DFT results

Compound, Symmetry, Case, measured, Theory, Remark, Result
Ca2S, "R-3m, no. 166", -, -, r²SCAN+rVV10, -, mean Bader charge (S) -1.58 e
Sr6Sb3As, "P21/c, no. 14", -, -, r²SCAN+rVV10, -, mean Bader charge (Sr) 1.40 e; mean Bader charge (Sb) -2.09 e; mean Bader charge (As) -2.11 e
Ti3TaMo8, "Immm, no. 71", "Pb substituting for Mo (next to 9 Mo, 2 Ta and 3 Ti), 1 out of 24", -, BEEF-vdW, doubtful: it includes the strain energy of another functional's geometry, substitution energy 2.43 eV
"BaF2 (110) [Fm-3m] deposited on Si (110) [Fd-3m], coincidence cell 4", -, -, -, r²SCAN+rVV10, -, work of separation 0.537 J/m²; shortest distance across 1.68 Å; interface dipole -1.81 eV
6R-CaGe2, -, -, -, r²SCAN, -, plasma frequency 1.47 eV; rms Fermi velocity 3.99 ×10⁵ m/s; resistivity times mean free path 105 ×10⁻¹⁶ Ω m²; lowest plasma frequency 1.33 eV; highest plasma frequency 1.53 eV; resistivity times mean free path along best axis 93.6 ×10⁻¹⁶ Ω m²
MgSiPAs, "Cc, no. 9", "(010) facet, t_film = 8.3 Å", -, GGA-PBEsol, -, surface ionization energy 5.22 eV
LaCu6Au6, "Immm, no. 71", -, -, r²SCAN, -, "electrons per atom (filled shells, Au 5d) 9.7; band centre from the Fermi level (filled shells, Au 5d) -4.74 eV"
empressite (AgTe), -, -, band gap = 0.73 eV (orthorhombic), HSE, -, calculated band gap 0.84 eV
MnFe2F6, "P42/mnm, no. 136", for T = 300 K, -, r²SCAN+U, -, lattice thermal conductivity within one 100 nm grain (a) 4.8 W/(m K); lattice thermal conductivity within one 100 nm grain (b) 4.8 W/(m K); lattice thermal conductivity within one 100 nm grain (c) 6.5 W/(m K)
CaFeSn(PO4)3, "R3c, no. 161", -, -, r²SCAN+U, -, rms displacement along one axis at 0 K (Ca) 0.053 Å; rms displacement along one axis at 0 K (Fe) 0.040 Å; rms displacement along one axis at 0 K (Sn) 0.031 Å; rms displacement along one axis at 0 K (P) 0.039 Å; rms displacement along one axis at 0 K (O) 0.062 Å
cinnabar (HgS), "P3221, no. 154", Hg(4f7/2) photoemission peak, -, HSE, -, binding energy from the valence band top 98.15 eV
AgMg2InS4, "I-42m, no. 121", for T = 300 K, -, r²SCAN, -, lattice thermal conductivity 3.1 W/(m K); isotopically pure lattice thermal conductivity 3.2 W/(m K); lattice thermal conductivity in 100 nm grains 2.0 W/(m K); lattice thermal diffusivity 2.0 mm²/s; isochoric heat capacity 1.58 MJ/(m³ K); heat capacity weighted anharmonic linewidth percent of frequency 2.1
AgICl6, "Fm-3m, no. 225", -, -, SevenNet-0 (machine-learned potential), -, lowest optical phonon at the zone centre (negative if imaginary) -26.40 cm⁻¹
Er4Ni2InGe4, "C2/m, no. 12", -, -, r²SCAN, -, reflectance (450 nm) 47 %; reflectance (550 nm) 51 %; reflectance (633 nm) 51 %; reflectance (650 nm) 51 %
Hf4Mn3Ru, "P4/mmm, no. 123", -, -, r²SCAN, -, colour CIELAB (L*) 75; colour CIELAB (a*) 1; colour CIELAB (b*) -3; colour CIELAB (C*) 3
Sc6GeSe5, "C2/m, no. 12", -, -, r²SCAN, -, shear modulus 51 GPa; Young's modulus 126 GPa
ScNbCu2Al2, "I-42d, no. 122", -, -, HSE, -, calculated band gap 0.00 eV
B19 TiPd, Pmma, -, TiPd (Pm-3m): volume = 16.08 Å³/atom (diffraction), r²SCAN, -, volume 15.5 Å³ per atom
Ni3Zn2Ge, "P-3m1, no. 164", -, -, r²SCAN, -, resistivity times mean free path along worst axis 8.17 ×10⁻¹⁶ Ω m²
Si3Ge6C, R3m, "+2% uniaxial strain along [0001], other dimensions held", -, GGA-PBEsol, -, "density of states within about 0.2 eV of the Fermi level 0.074 states/eV per atom; energy relative to the unstrained cell 4.474 meV/atom; uniaxial stress, positive in tension 3.657 GPa"
Ni6CuZn, P-6m2, -, -, r²SCAN, -, shear modulus 76.6 GPa; Young's modulus 204 GPa; Poisson ratio 0.33; density 9.19 g/cm³; hydrostatic bulk modulus 197 GPa; universal anisotropy index 0.35
Ba4Ti3O10, Fmm2, -, -, r²SCAN, -, volume 14.0 Å³ per atom
ZrAuCu4, "F-43m, no. 216", -0.8% (111) biaxial strain, -, EAM (force field), -, lowest optical phonon at the zone centre (negative if imaginary) 76.86 cm⁻¹
Li2P2S6, "C2/m, no. 12", -, -, HSE, -, calculated band gap 2.87 eV
LuFePoO6, P-31c, -, -, r²SCAN+U, -, electron mass (in the ab plane) 0.62 m_e; electron mass (along c) 0.95 m_e
a-Y0.7Al0.11Zr0.1Hf0.09O1.595, -, -, -, r²SCAN+rVV10, a learned potential made the glass, harmonic heat capacity (100 K) 0.181 J/(g K); harmonic heat capacity (150 K) 0.277 J/(g K); harmonic heat capacity (200 K) 0.349 J/(g K); harmonic heat capacity (250 K) 0.400 J/(g K); harmonic heat capacity (300 K) 0.436 J/(g K); harmonic heat capacity (400 K) 0.481 J/(g K)
MoNi6Sb, Pmm2, -, -, r²SCAN, -, elastic constant (C11) 364 GPa; elastic constant (C12) 133 GPa; elastic constant (C13) 154 GPa; elastic constant (C22) 356 GPa; elastic constant (C23) 166 GPa; elastic constant (C33) 345 GPa
orthorhombic SrCuO2, -, "Cu–Sr antisite pair, charge: 0", -, r²SCAN, "ends as another defect, in which an exchanged atom lies far from the site that it was given", energy to exchange two nearby atoms 3.08 eV
K3HF2, Immm, -, -, r²SCAN + SOC, -, valence spin splitting 0.00 meV; valence spin splitting coefficient α 0.00 eV Å; conduction spin splitting 0.00 meV; conduction spin splitting coefficient α 0.00 eV Å
CsRbReO4, "I-4, no. 82", -, -, HSE, -, sizes of the largest moments within atomic spheres (Re) 0.29 μB
Sr2PtLi, R3m, on the lattice of Sr2PtZn, -, HSE, doubtful, mean Fermi velocity 5.122 10⁵ m/s
FeIrP, "F-43m, no. 216", -, -, r²SCAN + SOC, -, magnetic anisotropy constant -1.55 MJ/m³; magnetic anisotropy energy -0.39 meV per magnetic atom